What is the electron affinity of magnesium (Mg)? It is zero or negative, since the atom doesn't bind an extra electron. In the gas phase, iridium (Ir) has an electron affinity of 151 kJ/mol as a free atom.